First-principles data

formula  symmetry  case  theory  remark  result  experiment
tetragonal RbMg4Sb3  P4/mmm, tetragonal  -  HSE06 hybrid DFT  -  lowest optical-branch frequency at the BZ center (negative for an imaginary mode) 36.79 1/cm  -
Na3Co3MnO8  R-3m  -  r²SCAN+U  -  effective mass of electrons 1.60 m₀  -
orthorhombic Rb2CuVS4 (010)  Fddd, orthorhombic  film thickness 16.6 Å  HSE12s  -  surface electron affinity (EA) 3.27 eV  -
monoclinic GeNTe (023)  C2/m, monoclinic  a half layer of Te termination above Ge, from the bulk band edges  HSE06 hybrid DFT  -  E_vac − E_VBM 4.40 eV  -
rhombohedral Na6Ni3Si34  R-3m, rhombohedral  -  r2SCAN meta-GGA  metallic, and in good metals electrons carry most of the heat  average sound velocity vm 5.26 km s⁻¹; maximum sound velocity over all directions 8.09 km s⁻¹; minimum sound velocity over all directions 4.66 km s⁻¹; longitudinal acoustic impedance of the polycrystalline aggregate 21.3 MRayl; Cahill minimum thermal conductivity κ_min at 300 K 1.12 W/(m·K)  -
film of cubic TaIr3(100) on cubic GeTe(100)  -  -  r²SCAN+rVV10 with HSE06 band edges  this method failed a lab check: a barrier's change between two metals on one substrate  barrier height ΦBn 0.28 eV; barrier height ΦBp 0.00 eV  -
cubic polonium dioxide  Fm-3m, cubic  +1% (001) biaxial strain  HSE06 hybrid DFT  -  calculated Eg 2.47 eV  -
tetragonal MnPd3  I4/mmm, tetragonal  -  r2SCAN meta-GGA  -  normalized volume derivative of the magnetic moment, (V/M)(dM/dV) 0.28; B 159 GPa  -
hexagonal BaAs  P-62m, hexagonal  -  r²SCAN+rVV10  -  phonon free energy Fph(50 K) 18 meV atom⁻¹; phonon free energy Fph(100 K) 11 meV atom⁻¹; phonon free energy Fph(200 K) -18 meV atom⁻¹; phonon free energy Fph(298 K) -59 meV atom⁻¹; phonon free energy Fph(600 K) -228 meV atom⁻¹; phonon free energy Fph(1000 K) -512 meV atom⁻¹  -
R-3m Ti5Al2C3(0001) on P31c Ge3N4(10-10)  -  -  r²SCAN+rVV10 with HSE06 band edges  this method failed a lab check: a barrier's change between two metals on one substrate  barrier height ΦBn 0.80 eV; barrier height ΦBp 3.03 eV  -
rhombohedral CsNaPb2Br6  R3, rhombohedral  neutral Na monovacancy (VNa), supercell size: 40 atoms, reference: pure elements  DFT (PBEsol)  -  ΔEf 3.44 eV  -
orthorhombic LaPdAl2  Cmcm, orthorhombic  -  r2SCAN meta-GGA  -  unscreened intraband plasma energy 3.98 eV; smallest eigenvalue of the unscreened plasma frequency tensor 2.85 eV; lowest plasmon energy 12.56 eV; plasmonic quality factor −ε1/ε2 at 633 nm 0.38; solar absorptance at zero transmittance 40 %; daylight transmittance of a 10 nm film 33 %  -
cubic ZrPtSn  F-43m, cubic  -  HSE06 hybrid DFT  -  calculated minimum direct band gap 2.15 eV  -
EuHCl  P4/nmm  -  r²SCAN and HSE06  -  wavenumber ν̃ of the most intense IR line 805 1/cm; absolute infrared intensity of the most intense band 1626 km/mol; sum of infrared (IR) band intensities 2529 km/mol; max. polar LO freq. 1050 1/cm  -
triclinic Na4PdP2S8  P-1, triclinic  -  r2SCAN meta-GGA  -  effective electron mass at 16° to the a* axis 1.5 m₀; electron effective mass at 16° from the c axis 4.8 m₀; electron effective mass at 3° from the b axis 28 m₀  -
orthorhombic Sc2ZrRh3Ge3  Amm2, orthorhombic  -  r2SCAN meta-GGA  -  colour parameter L* 74; CIELAB a* (+ red, − green) 2; colour coordinate b* -3; CIE 1976 a,b chroma 4  -
monoclinic Cu2MnCl6  P21/c, monoclinic  -  HSE06 hybrid DFT  -  calculated minimum direct band gap 1.62 eV  -
monoclinic NaVSi2O6  C2/c, monoclinic  -  r²SCAN+U  -  Néel point 12 K; T_ord (mean field) 40 K; asymptotic Curie temperature -34 K; bandwidth of spin-wave excitations 11 meV; spin-wave velocity along the fastest direction 3.9 km s⁻¹; lowest magnon propagation speed 1.5 km s⁻¹  Néel temperature = 19 K
orthorhombic Ti2P  Pnnm, orthorhombic  -  r2SCAN meta-GGA  -  enthalpy of formation -1.13 eV/atom  -
orthorhombic KCuO2(010) with a tetragonal NbP(001) overlayer  -  -  r²SCAN+rVV10  -  shortest distance across the interface 1.75 Å  -
triclinic C20H22Br2I2N8O4S2  P-1, triclinic  -  r²SCAN+rVV10  -  ⟨q_Bader⟩(C) 0.28 e; ⟨q_Bader⟩(H) 0.26 e; ⟨q_Bader⟩(O) -1.39 e; ⟨q_Bader⟩(N) -1.34 e; ⟨q_Bader⟩(S) 3.20 e; ⟨q_Bader⟩(I) -0.08 e  -
tetragonal CrFe2Rh9  P4/mmm, tetragonal  -  r2SCAN meta-GGA  -  C11 353 GPa; C12 187 GPa; C13 185 GPa; C33 351 GPa; C44 170 GPa; C66 173 GPa  -
monoclinic SrGa2SiO6  C2/c, monoclinic  -  r2SCAN meta-GGA  -  ⟨q_Bader⟩(Sr) 1.67 e; ⟨q_Bader⟩(Ga) 1.97 e; ⟨q_Bader⟩(Si) 3.33 e; ⟨q_Bader⟩(O) -1.49 e  -
rhombohedral V2NbMoC3  R3m, rhombohedral  -  r²SCAN+D3(BJ)+SOC  -  volume 10.7 Å³/atom  -
SmAuPb  P63/mmc  -  r2SCAN meta-GGA  -  DOS at EF 0.41 per eV per atom  -
triclinic C17H18O3  P-1, triclinic  -  r²SCAN+rVV10  -  B/G 2.42; longitudinal acoustic velocity 3.96 km s⁻¹; transverse speed of sound 2.04 km s⁻¹; average sound velocity 2.29 km s⁻¹; θD 332 K; amorphous limit of the lattice thermal conductivity 1.1 W/(m·K)  -
tetragonal YPd15In4  P4/mmm, tetragonal  -  r2SCAN meta-GGA  -  Drude plasma frequency 3.68 eV; rms band velocity at the Fermi level 3.52 ×10⁵ m/s; resistivity–mean free path product (ρλ) 15.1 ×10⁻¹⁶ Ω m²; ωp,min 2.54 eV; maximum plasma frequency 4.13 eV; resistivity–mean free path product along the best axis 12.2 ×10⁻¹⁶ Ω m²  -
monoclinic Cs3BAs2  C2/c, monoclinic  -  r²SCAN+rVV10  -  B/G 2.31; longitudinal acoustic velocity 2.52 km s⁻¹; transverse speed of sound 1.32 km s⁻¹; average sound velocity 1.48 km s⁻¹; θD 130 K; amorphous limit of the lattice thermal conductivity 0.25 W/(m·K)  -
CoNiSi  Pnma  -  r2SCAN meta-GGA  -  rms atomic displacement of cobalt per Cartesian direction at 0 K 0.039 Å; rms atomic displacement of nickel per Cartesian direction at 0 K 0.039 Å; rms atomic displacement of silicon per Cartesian direction at 0 K 0.047 Å  -
tetragonal TiRhPd2  P4/mmm, tetragonal  -  r2SCAN meta-GGA  -  Drude plasma frequency 4.18 eV; rms band velocity at the Fermi level 3.30 ×10⁵ m/s; resistivity–mean free path product (ρλ) 10.6 ×10⁻¹⁶ Ω m²; ωp,min 3.96 eV; maximum plasma frequency 4.59 eV; resistivity–mean free path product along the best axis 7.97 ×10⁻¹⁶ Ω m²  -
tetragonal Ba2InO3Br  P4/nmm, tetragonal  -  PET-OMat-S+D3(BJ) (machine-learned potential)  -  volume 20.3 Å³/atom  -
orthorhombic NbRhSi  Pnma, orthorhombic  -  r2SCAN meta-GGA  -  optical dielectric constant (real part, 633 nm) 4.1; ε″(633 nm) 29  -